formula  symmetry  system  method  remark  result  lab value
Ba3PoO6  P2_1/c, monoclinic  -  r2SCAN shifted to the HSE06 gap  -  n(589 nm, E ⊥ ab) 2.00; n (E ∥ b, λ = 589 nm) 2.02; refractive index along the a axis at 589 nm 2.03  -
HfSi/Si(110), with interfacial Sb  -  -  r2SCAN with HSE06 band edges  this method failed its lab check  φ_Bn 0.23 eV; φ_Bp 0.89 eV  -
Cu2Y5Sb  I4/mcm, tetragonal  -  r2SCAN  -  yttrium 4d occupation number per atom 2.1; occupied Y 4d band centre relative to E_F -1.57 eV; copper 3d occupation number per atom 9.7; occupied Cu 3d band centre relative to E_F -3.20 eV; antimony 5s occupation number per atom 1.5; occupied Sb 5s band centre relative to E_F -9.84 eV  -
La8As3SeS4  R-3m, rhombohedral  -  r2SCAN+rVV10  -  second-order elastic constant C11 136 GPa; second-order elastic constant C12 41.9 GPa; second-order elastic constant C13 60.1 GPa; second-order elastic constant C33 115 GPa; second-order elastic constant C44 65.5 GPa; second-order elastic constant C14 -26.0 GPa  -
NbTa2Sc3C6  C2/m, monoclinic  -  r2SCAN  -  modulus of elasticity in shear 184 GPa; elastic modulus (E) 440 GPa; Poisson's coefficient ν 0.20; ρ 7.81 g/cc; modulus of hydrostatic compression 241 GPa; A_U 0.03  -
Zr2TiPd4As4  Pm  electrons  r2SCAN+SOC  The undoped crystal's own electrons and holes change the coefficient by 10 μV/K or more up to 10²¹ per cm³ at 300 K, up to 10²¹ at 600 K and up to 10²¹ at 900 K, and the second set's often at heavier doping and lower temperature too. Those values, of which some even have their sign reversed, hang on the overlap, and on giving electrons and holes the same relaxation time. r2SCAN can close a real gap. HSE06 gives these bands no gap  Seebeck coefficient S at room temperature and doping concentration 1e+18 cm⁻³ -3 μV K⁻¹; Seebeck coefficient S at room temperature and doping concentration 1e+19 cm⁻³ -3 μV K⁻¹; Seebeck coefficient S at room temperature and doping concentration 1e+20 cm⁻³ -6 μV K⁻¹; Seebeck coefficient S at room temperature and doping concentration 1e+21 cm⁻³ -18 μV K⁻¹  -
LiTl2MnI6  P-1  -  r2SCAN+U+rVV10  -  magnetic moment on the manganese atom 4.39 μB  -
CaPdB2O6  R-3, rhombohedral  -  r2SCAN shifted to the HSE06 gap  -  energy at which direct absorption first reaches 1 per micrometre 3.55 eV; theoretical offset of the absorption onset above the band gap 0.12 eV; energy at which direct absorption first reaches 10 per micrometre 3.61 eV; direct-transition absorption coefficient α(589 nm) 0.00 per μm; theoretical maximum power conversion efficiency of a 0.5 μm thick solar cell from direct absorption 1.0 %  -
Ni15CuAl4  P4/mmm  -  r2SCAN  -  product of resistivity and electron mean free path along the least favourable axis 19.7 ×10⁻¹⁶ Ω m²; transport spin polarization P_t 20 %  -
PaMn2AgO6  R3, rhombohedral  -  r2SCAN+U  -  effective mass of electrons 2.10 m0  -
SrTeO3  R-3  -  r2SCAN+rVV10 shifted to the HSE06 gap  -  n(E ⊥ c) at 589 nm 1.93; refractive index at 589 nm for light polarized along c 1.78  -
Hg2GeSe4  I-4, tetragonal  Ga_Hg defect (site 2 of 2), 1 in 10  HSE06  -  theoretical highest occupied to lowest unoccupied eigenvalue gap 0.000 eV  -
Nb2CoCaN4  Cmcm, orthorhombic  -  r2SCAN  -  net spin moment 0.00 μ_B/atom  -
amorphous Al0.5Zn0.5O0.76N0.33 on GaN  -  -  r2SCAN with hybrid band edges  a learned potential made the glass  valence band offset of GaN with respect to Al0.5Zn0.5O0.76N0.33 0.00300 eV  -
TiMnGa2  P4/mmm  -  r2SCAN  the magnetic order is undecided  net spin moment 0.83 μ_B/atom  -
carbon  Fd-3m, cubic  Se_C defect  r2SCAN with HSE06 band edges  -  no. of unpaired electrons for defect charge +2 0.00; no. of unpaired electrons for defect charge +1 1; no. of unpaired electrons for defect charge 0 0.00; no. of unpaired electrons for defect charge -1 1  -
trigonal strontium digermanide  -  -  r2SCAN  -  optical reflectivity R at 450 nm 47 %; optical reflectivity R at 550 nm 47 %; optical reflectivity R at 633 nm 47 %; optical reflectivity R at 650 nm 47 %  -
Sr3CaO4  Cmmm  O vacancy, site 4i at 0 0.26 0  r2SCAN with HSE06 band edges  further charges may be stable  (1+/2+) thermodynamic transition level above the valence band edge 2.33 eV; (1+/2+) thermodynamic transition level below the conduction band edge 2.49 eV; (0/1+) thermodynamic transition level above the valence band edge 4.03 eV; (0/1+) thermodynamic transition level below the conduction band edge 0.79 eV  -
LaAlP2O8  P-3, trigonal  at 300 K  r2SCAN  -  phonon thermal conductivity along the a axis 3.5 W/m·K; phonon thermal conductivity along b 3.5 W/m·K; LTC along the c-axis 2.4 W/m·K  -
moly disulfide  P6_3/mmc, hexagonal  -  HSE06+D3  -  net spin moment 0.00 μ_B/atom  -
LaCeAu2Sb2Bi2  Pmm2, orthorhombic  1 + 1 superlattice  PBEsol  -  ΔH_f -0.69 eV/atom  -
Pt4FeCa2Ge3  P-4m2, tetragonal  -  r2SCAN  -  iron 3d occupation number per atom 6.6; occupied Fe 3d band centre relative to E_F -3.21 eV; platinum 5d occupation number per atom 9.1; occupied Pt 5d band centre relative to E_F -3.97 eV; germanium 4s occupation number per atom 1.5; occupied Ge 4s band centre relative to E_F -9.32 eV  -
KHf5Ta3Sb4S24  P312  -  r2SCAN  -  surface area fraction of the dominant form on the equilibrium crystal shape 76 %; elongation of the equilibrium crystal shape 1  -
NbCu6O8  I422, tetragonal  -  r2SCAN  -  average volume per atom 12.7 A^3/atom  -
Pb2CO3F2  Pbcn, orthorhombic  -  r2SCAN shifted to the HSE06 gap+SOC  -  long-wavelength refractive index 1.95; ε_∞ 3.80; index of refraction n for 589 nm light 2.00; birefringence Δn at long wavelengths 0.116; double refraction for 589 nm light 0.126; Abbe number (ν_d) 28  -
Li2Rb2GeO4  P-1, triclinic  -  HSE06  -  theoretical minimum direct band gap 5.37 eV  -
Zr2Te  P6_3/mmc, hexagonal  (10-12) surface  r2SCAN  -  electron work function 3.77 eV  -
Zr3AlN2  P6_3/mmc, hexagonal  -  r2SCAN  -  vibrational free energy at 50 K 54 meV atom⁻¹; vibrational free energy at 100 K 53 meV atom⁻¹; vibrational free energy at 200 K 43 meV atom⁻¹; vibrational free energy at 298 K 24 meV atom⁻¹; vibrational free energy at 600 K -71 meV atom⁻¹; vibrational free energy at 1000 K -255 meV atom⁻¹  -
scheelite-type calcium molybdenum oxide  I4_1/a, tetragonal  on the r2SCAN structure  DD-r2SCANH with spin-orbit coupling  -  theoretical band gap E_g 6.08 eV  band gap = 4.76 eV (single crystal, optical absorption edge)
lithium aluminum ditelluride  I-42d, tetragonal  -  r2SCAN  -  modulus of elasticity in shear 15 GPa; elastic modulus (E) 38 GPa  -
Ag4P3Se4  P-1, triclinic  -  r2SCAN  -  bulk modulus 30 GPa  -
In6YCa  P4/mmm, tetragonal  -  r2SCAN  -  imaginary part of the interband dielectric function at 3 eV 7.6; imaginary part of the interband dielectric function at 5 eV 6.1  -